First-principles data

At the PBE level, tetragonal ordered Ge₀.₂₅Si₀.₇₅O₂ (P-4m2) (P = 3 GPa) shows a lattice constant a of 5.320 Å, a lattice constant c of 7.565 Å, a density of 2.209 g/cm³, a mean distance to the nearest neighbour of 1.613 Å, a shortest distance from Ge to its first shell of neighbours of 1.709 Å and a longest distance from Ge to its first shell of neighbours of 1.709 Å.

According to PBE+D3(BJ), epsilon-gallium monoselenide has a lattice constant a of 3.780 Å, a lattice constant c of 15.87 Å, a density of 5.031 g/cm³, a mean distance to the nearest neighbour of 2.467 Å and a mean spacing of the layers of 7.934 Å. Measurements on it find a = 3.749, c = 15.907 Å (epsilon-GaSe, hexagonal layered, powder X-ray diffraction). Measurements on GaSe (phase not stated) find a density of 5 g/cm³.

At the PBEsol level, cubic BaTiO3 (Pm-3m) shows a lattice constant a of 3.978 Å, a density of 6.149 g/cm³, a mean distance to the nearest neighbour of 2.154 Å and a mean distance from Ti to its 6 nearest neighbours of 1.989 Å. Experimentally, it has a = 3.98 Å (E2_1 (perovskite type), listed as cubic, diffraction) and a density of 6.02 g/cm³ (cubic).

At the PBEsol level, zircon lutetium vanadate (P = 9 GPa) shows a lattice constant a of 6.879 Å, a lattice constant c of 6.102 Å, a density of 6.668 g/cm³, a mean distance to the nearest neighbour of 1.775 Å, a shortest distance from V to its first shell of neighbours of 1.694 Å and a longest distance from V to its first shell of neighbours of 1.694 Å. When LuVO4 (I41/amd) at ambient pressure is measured, a = 7.024, c = 6.229 Å (single crystal, 296 K, single-crystal XRD). When LuVO4 (zircon type, I41/amd) at ambient pressure is measured, the density is 6.23 g/cm³.

At the PBE level, substitutional carbon on the nitrogen site (site 1 of 3) in monoclinic InAlSc₄N₆ (C2) (on 1 of 24 sublattice sites) shows a lattice constant a of 5.520 Å, a lattice constant b of 9.557 Å, a lattice constant c of 5.476 Å, a mean distance from the doped site to its 6 nearest neighbours of 2.248 Å and a change in volume per atom of 0.514 %.

At the r2SCAN level, tetragonal Nb₂TaHfN₄ (P4mm) shows a lattice constant a of 3.102 Å, a lattice constant c of 9.086 Å, a density of 11.42 g/cm³ and a mean distance to the nearest neighbour of 2.208 Å.

According to PBEsol, rhombohedral B₂AsSb (R3m) (P = 4 GPa) has a lattice constant a of 3.508 Å, a lattice constant c of 17.23 Å, a density of 5.921 g/cm³, a mean distance to the nearest neighbour of 2.094 Å, a shortest distance from As to its first shell of neighbours of 2.034 Å and a longest distance from As to its first shell of neighbours of 2.125 Å.

At the PBEsol level, CdS (Cmc21) shows a lattice constant a of 4.131 Å, a lattice constant b of 7.152 Å, a lattice constant c of 6.721 Å, a density of 4.833 g/cm³, a mean distance to the nearest neighbour of 2.525 Å and a mean distance from S to its 4 nearest neighbours of 2.526 Å. Experiment gives CdS (hexagonal, P63mc) a density of 4.82 g/cm³ (298 K).

At the PBEsol level, tetragonal lead(II) titanate (P4mm) (P = 12 GPa) shows a lattice constant a of 3.838 Å, a lattice constant c of 3.875 Å, a density of 8.817 g/cm³, a mean distance to the nearest neighbour of 2.023 Å, a shortest distance from Pb to its first shell of neighbours of 2.596 Å and a longest distance from Pb to its first shell of neighbours of 2.718 Å. In the lab, PbTiO3 (macedonite, tetragonal, P4mm) at ambient pressure shows a density of 7.82 g/cm³ (natural mineral). In the lab, PbTiO3 (tetragonal, P4mm) at ambient pressure shows a = 3.897, c = 4.144 Å.

According to r²SCAN+D3(BJ), HfSeTe (P3m1) has a lattice constant a of 3.856 Å, a lattice constant c of 6.502 Å, a density of 7.635 g/cm³, a mean distance to the nearest neighbour of 2.734 Å and a mean spacing of the layers of 6.503 Å.

According to PBEsol, Ti₂CS MAX phase (biaxial ε∥ = -2%, (0001) plane) has a lattice constant a of 3.102 Å, a lattice constant c of 11.28 Å, a density of 4.940 g/cm³, a mean distance to the nearest neighbour of 2.204 Å, a shortest distance from S to its first shell of neighbours of 2.463 Å and a longest distance from S to its first shell of neighbours of 2.463 Å. When unstrained Ti2CS (P63/mmc) is measured, the density is 4.6 g/cm³ (polycrystal, spark plasma sintered). When unstrained Ti2CS (hexagonal, P63/mmc) is measured, a = 3.21, c = 11.2 Å.

At the PBE level, monoclinic Ni₅PdPt₃Fe₃ (Pm) (+1% uniaxial strain parallel to [100]) shows a lattice constant a of 5.326 Å, a lattice constant b of 3.689 Å, a lattice constant c of 8.336 Å, a density of 12.32 g/cm³, a mean distance to the nearest neighbour of 2.544 Å and a shortest distance from Fe to its first shell of neighbours of 2.475 Å.

At the PBEsol level, rock-salt NaBr (Fm-3m) shows a lattice constant a of 5.934 Å, a density of 3.270 g/cm³, a mean distance to the nearest neighbour of 2.967 Å and a mean distance from Br to its 6 nearest neighbours of 2.967 Å. In the lab, NaBr (Fm-3m) shows a = 5.96 Å (rock-salt (B1), 298 K) and a density of 3.2 g/cm³ (cubic, 298 K).

According to PBEsol, Au7Zn (P2/m) has a lattice constant a of 4.922 Å, a lattice constant b of 2.920 Å, a lattice constant c of 9.460 Å, a density of 17.99 g/cm³, a mean distance to the nearest neighbour of 2.801 Å and a β of the conventional cell of 101.3 °.

According to PBEsol, rocksalt scandium monoantimonide has a lattice constant a of 5.810 Å, a density of 5.646 g/cm³, a mean distance to the nearest neighbour of 2.905 Å and a mean distance from Sb to its 6 nearest neighbours of 2.905 Å. In experiments on ScSb (Fm-3m), a = 5.86 Å (rock-salt).

At the PBEsol level, bcc molybdenum shows a lattice constant a of 3.129 Å, a density of 10.40 g/cm³, a mean distance to the nearest neighbour of 2.710 Å, a shortest distance from Mo to its first shell of neighbours of 2.710 Å and a longest distance from Mo to its first shell of neighbours of 2.710 Å. Experimentally, Mo (Im-3m) has a = 3.15 Å and a density of 10.2 g/cm³ (cubic).

At the PBEsol level, rhombohedral perovskite potassium metaniobate (biaxial ε∥ = -2.25%, (0001) plane) shows a lattice constant a of 5.529 Å, a lattice constant c of 7.054 Å, a density of 4.801 g/cm³, a mean distance to the nearest neighbour of 2.074 Å, a shortest distance from O to its first shell of neighbours of 1.902 Å and a longest distance from O to its first shell of neighbours of 2.071 Å. In the lab, unstrained KNbO3 (rhombic, Amm2) shows a density of 4.64 g/cm³.

According to PBEsol, alpha-aluminium has a lattice constant a of 4.014 Å, a density of 2.772 g/cm³, a mean distance to the nearest neighbour of 2.838 Å, a shortest distance from Al to its first shell of neighbours of 2.838 Å and a longest distance from Al to its first shell of neighbours of 2.838 Å. Measurements on it find a = 4.05 Å and a density of 2.699 g/cm³ (99.996% Al).

According to PBEsol, tetragonal niobium monophosphide (I4₁md) (P = 3 GPa) has a lattice constant a of 3.308 Å, a lattice constant c of 11.19 Å, a density of 6.719 g/cm³, a mean distance to the nearest neighbour of 2.505 Å, a shortest distance from P to its first shell of neighbours of 2.505 Å and a longest distance from P to its first shell of neighbours of 2.512 Å. In experiments on NbP (β, I41md) at ambient pressure, the density is 6.54 g/cm³ (X-ray). In experiments on NbP (β, NbAs type, I41md) at ambient pressure, a = 3.334, c = 11.378 Å.

According to PBEsol, GaInO₃ II (P = 6 GPa) has a lattice constant a of 3.297 Å, a lattice constant c of 11.93 Å, a density of 6.875 g/cm³, a mean distance to the nearest neighbour of 1.972 Å, a shortest distance from O to its first shell of neighbours of 1.903 Å and a longest distance from O to its first shell of neighbours of 2.171 Å. In experiments on GaInO3 (P63/mmc) at ambient pressure, a = 3.31, c = 12.039 Å (database record of J. Inorg. Nucl. Chem. 30).

According to PBEsol, ScGaN2 (R-3m) (at 16 GPa) has a lattice constant a of 3.046 Å, a lattice constant c of 14.44 Å, a density of 6.127 g/cm³, a mean distance to the nearest neighbour of 2.117 Å, a shortest distance from Sc to its first shell of neighbours of 2.160 Å and a longest distance from Sc to its first shell of neighbours of 2.160 Å.

At the PBEsol level, chalcopyrite silver gallium ditelluride shows a lattice constant a of 6.270 Å, a lattice constant c of 12.14 Å, a density of 6.025 g/cm³, a mean distance to the nearest neighbour of 2.663 Å and a mean distance from Ga to its 4 nearest neighbours of 2.638 Å. As measured, it has a = 6.29, c = 11.95 Å (experiment) and a density of 6.05 g/cm³ (chalcopyrite, X-ray).

At the PBEsol level, rhombohedral TaZrC₂ (R-3m) shows a lattice constant a of 3.209 Å, a lattice constant c of 15.80 Å, a density of 10.47 g/cm³ and a mean distance to the nearest neighbour of 2.254 Å.

According to PBEsol, tetragonal Al₂InP₂As (I-4m2) (biaxial ε∥ = +1.5%, (001) plane) has a lattice constant a of 4.070 Å, a lattice constant c of 16.75 Å, a density of 3.659 g/cm³, a mean distance to the nearest neighbour of 2.435 Å, a shortest distance from P to its first shell of neighbours of 2.400 Å and a longest distance from P to its first shell of neighbours of 2.539 Å.